DFT results

r²SCAN+rVV10 predicts that LiHCl2 (space group P-421m, tetragonal) has a calculated band gap of 6.83 eV. GW (G₀W₀@LDA) gives Al3P2As (space group P3m1, trigonal) (strained +2.25% in shear between [1-100] and [11-20]) a calculated band gap of 1.66 eV. r²SCAN predicts that Mg3CoO4 (space group Pm-3m, cubic) has a calculated band gap of 1.39 eV. PBEsol predicts that antifluorite potassium telluride has a calculated band gap of 2.18 eV. GW (G₀W₀@LDA) predicts that SrGaSnH (space group P3m1, trigonal) has a calculated band gap of 0.79 eV. r²SCAN gives half-Heusler YNiBi (space group F-43m) a calculated band gap of 0.29 eV. PBE+SOC gives Ga2AlN3 (space group P3m1) a calculated band gap of 2.14 eV. When Ga2AlN3 (alloy, P63mc) is measured, the band gap is 4.09 eV (film, photoluminescence peak). mBJ gives antifluorite lithium telluride (uniaxially strained by +2.4% along [111]) a calculated band gap of 3.33 eV. GW (G₀W₀@PBEsol) predicts that GaAl2P2As (space group P3m1, trigonal) (+3% (0001) biaxial strain, out-of-plane dimension fixed) has a calculated band gap of 1.87 eV. PBE predicts that Hg2CdSTe2 (space group Imm2, orthorhombic) has a calculated band gap of 0.00 eV. HSE06 gives TlPaF6 (space group Fm-3m) a calculated band gap of 4.83 eV. HSE06 predicts that Rb2O2 (space group P-62m) has a calculated band gap of 3.80 eV. r²SCAN gives Cs2Pd3Tl5 (space group R-3m, rhombohedral) a calculated band gap of 0.00 eV. HSE06 predicts that K2NaVO4 (space group P21/m, monoclinic) has a calculated band gap of 5.60 eV. HSE06@PBE predicts that a two-dimensional (2D) nanosheet of Janus SnSSe (2L) has a calculated band gap of 1.46 eV. Experiment gives SnSSe (alloy, P-3m1) a band gap of 1.59 eV (nanostructure, diffuse reflectance). HSE06+D3 gives sodium zinc fluoride (space group Pnma, orthorhombic) a calculated band gap of 6.41 eV. HSE06 gives silver tellurate (space group Cmmm, orthorhombic) a calculated band gap of 0.94 eV. HSE06 with spin-orbit coupling predicts that cadmium cyanamide (space group R-3m, rhombohedral) has a calculated band gap of 3.63 eV. r²SCAN predicts that MnRuAs (space group Pnma, orthorhombic) has a calculated band gap of 0.00 eV. PBE predicts that wurtzite CdSe (space group P63mc) has a calculated band gap of 0.66 eV. Measurements on it find a band gap of 1.7 eV (300 K). GW (G₀W₀@PBE) predicts that wurtzite boron phosphide (uniaxially strained by +1% along [0001]) has a calculated band gap of 1.71 eV. Experiment gives unstrained BP (F-43m) a band gap of 2.0 eV (300 K). HSE06 gives TlAg5S3 (space group P63/mcm, hexagonal) a calculated band gap of 1.20 eV. HSE06@PBE gives B1 sodium bromide (uniaxially strained by -1% along [001]) a calculated band gap of 5.33 eV. When unstrained NaBr (rock-salt, Fm-3m) is measured, the band gap is 7.5 eV (approximate). r²SCAN gives AuInSn (space group P4/nmm, tetragonal) a calculated band gap of 0.00 eV. PBE predicts that GaBAs2 (space group R3m) (+2.4% biaxial strain in the (0001) plane) has a calculated band gap of 0.18 eV. GW (G₀W₀@PBEsol) predicts that 3C-SiC (space group F-43m) has a calculated band gap of 2.23 eV. Measurements on it find a band gap of 2.2 eV (3C, 298 K). r²SCAN+rVV10 predicts that La2AcIn (space group Cmcm, orthorhombic) has a calculated band gap of 0.00 eV. PBEsol predicts that TaNbMo2 (space group P4/mmm, tetragonal) has a calculated band gap of 0.00 eV. HSE06 gives Mg4NiSiH4 (space group Pmm2, orthorhombic) a calculated band gap of 1.03 eV. HSE06 predicts that bismuth manganite (space group R3c, rhombohedral) has a calculated band gap of 0.00 eV. Measurements on BiMnO3 (monoclinic distorted perovskite, C2/c) find a band gap of 0.9 eV (powder, soft X-ray emission and absorption). PBEsol predicts that zinc-blende cadmium telluride (space group F-43m, cubic) has a calculated band gap of 0.68 eV. Experimentally, it has a band gap of 1.5 eV (bulk). PBE predicts that titanium (space group Fm-3m, cubic) (under biaxial strain of +1.6% in the (111) plane) has a calculated band gap of 0.00 eV. Experiment gives unstrained Ti (P63/mmc) a band gap of 0 eV (a metal, no gap).